First-principles data

crystal & space group & case & functional & remark & result & measured \\
\hline
CoSb$_2$ & Pnnm & - & DFT (r2SCAN) & - & avg. Bader charge (Co) -0.21 e; avg. Bader charge (Sb) 0.10 e & - \\
ScZr$_5$N$_4$ & C2/m & (20$\bar{1}$) surface, terminated by half a plane of Zr over Zr and 2 N & DFT (r2SCAN) & - & tensile surface stress τ averaged over in-plane directions 1.5 N/m & - \\
SrNbIr$_2$Al & I$\bar{4}$m2 & - & DFT (r2SCAN) & - & ratio of absorption cross-section to particle volume for a small sphere suspended in water at wavelengths of 400 to 700 nm 14 μm²/μm³; ratio of absorption cross-section to particle volume for a small sphere suspended in water at wavelengths of 700 to 1350 nm 6.7 μm²/μm³ & - \\
Na$_3$Mg$_4$InSi$_8$O$_{22}$F$_2$ & P1 & - & DFT (r2SCAN) & - & mean atomic volume 11 Å^3/atom & - \\
MgSn$_2$O$_5$ & Cmcm & at 300 K & DFT (r2SCAN) & - & κ$_L$ along a in a single 100 nm grain 6.1 W m-1 K-1; lattice thermal conductivity κ$_L$ of an individual 100 nm crystallite along the b axis 5.0 W m-1 K-1; lattice thermal conductivity along the c axis within a single 100 nm grain 5.5 W m-1 K-1 & - \\
LiCd2GaS4 & I-42m & +1.5% biaxial strain in the (001) plane & HSE03 & - & lowest optical-branch frequency at the BZ center (negative for an imaginary mode) 68.46 cm^-1 & - \\
Ag$_2$NiCr$_3$Se$_8$ & R$\bar{3}$m & - & DFT (r2SCAN) & - & 1D u$_{rms}$(Ag) at 298 K 0.118 Å; 1D u$_{rms}$(Ni) at 298 K 0.093 Å; 1D u$_{rms}$(Cr) at 298 K 0.099 Å; 1D u$_{rms}$(Se) at 298 K 0.100 Å & - \\
Sr$_6$Ir$_2$In & Immm & - & DFT (r2SCAN) & - & magnetic moment 0.2 μB/atom & - \\
DySI & Pmmn & sheet, 1 layer & r2SCAN+D3(BJ) & not the ground state & magnetic moment 1.7 μB/atom & - \\
La-terminated La$_2$SiO$_5$(010) covered by NiAl(110) & - & - & r2SCAN+rVV10 & - & metal–substrate distance 2.21 Å & - \\
AgHg2AlSe4 & I-42m & - & r2SCAN+rVV10 and r2SCAN & - & orientationally averaged clamped-ion permittivity 8.96 & - \\
Sc$_4$AsSe$_4$ & I4/m & - & DFT (r2SCAN) & - & bare intraband plasma frequency ħω_p 2.86 eV; lowest plasmon frequency 0.93 eV; width of the transparent region above the plasmon frequency 0.00 eV; absorptance averaged over the solar spectrum in the opaque limit 67 %; VLT (10 nm film) 43 %; spectral width of the hyperbolic regime 0.00 eV & - \\
YMoPb & P4/nmm & - & DFT (r2SCAN) & doubtful & density of electronic states g(E) within roughly 0.2 eV on either side of the Fermi level 1.027 states/eV per atom & - \\
AgZnNi$_2$F$_8$ & C2/m & - & r2SCAN+U & - & V$_{zz}$(Ni) -3.29 ×10²¹ V/m²; EFG asymmetry parameter η at the Ni site 0.01; size of the Ni NMR quadrupolar coupling C$_Q$ 12.9 MHz; frequency of the uppermost Ni NQR line 6.44 MHz & - \\
Cr23C6-type Hf$_3$Ni$_{20}$B$_6$ & - & Hf 4f core level, reference: hafnium, in space group 194 & DFT (r2SCAN) & - & binding energy relative to the Fermi level 14.24 eV; XPS binding energy shift 0.04 eV; ΔBE (initial-state contribution) -0.26 eV; relaxation contribution to the binding energy shift 0.30 eV & - \\
La$_4$Pd$_2$O & I4/mmm & - & DFT (r2SCAN) & - & L* 75; a* (CIELAB colour) -4; b* (CIELAB color) 13; CIELAB chroma C* 13 & - \\
orthorhombic VIr & - & - & r2SCAN+SOC & - & mean atomic volume 14 Å^3/atom & volume 13.67 Å³/atom (diffraction) \\
C$_{18}$H$_{48}$GeSi$_3$Sn & R3 & - & r2SCAN+rVV10 & - & heat of formation -0.2 eV atom⁻¹ & - \\
YIrF6 & R-3 & interstitial H, in the growth that favours it most & r2SCAN with HSE06 band edges & - & formation energy (E$_F$ = E$_g$/2) 1.41 eV & - \\
NdS2 & P21/c & - & hybrid DFT (HSE06) & 4f levels left out & calculated smallest direct gap 1.69 eV; calculated band-gap energy (incl. SOC) 1.03 eV & - \\
EuAl$_4$ & I4/mmm & - & DFT (r2SCAN) & - & average Bader volume of Eu 21.1 Å³; average Bader volume of Al 20.2 Å³ & - \\
AgAlGe$_2$O$_6$ & C2/c & substitutional silicon on the aluminum site & r2SCAN with HSE06 band edges & further charges may be stable & (+1/-1) CTL above the VBM 2.88 eV & - \\
Dy$_3$Zn$_{11}$ & Immm & - & DFT (r2SCAN) & - & ω$_p$ 4.18 eV; Fermi-surface rms average of v$_F$ 5.37 ×10⁵ m/s; resistivity–mean free path product (ρλ) 16.3 ×10⁻¹⁶ Ω m²; minimum unscreened plasma frequency 3.49 eV; ω$_p$,max 5.17 eV; ρ × λ (best axis) 11.4 ×10⁻¹⁶ Ω m² & - \\
Cd2Hg3ZnS6 & Cm & - & MACE-MPA-0+D3(BJ) (machine-learned potential) & - & mean atomic volume 25 Å^3/atom & - \\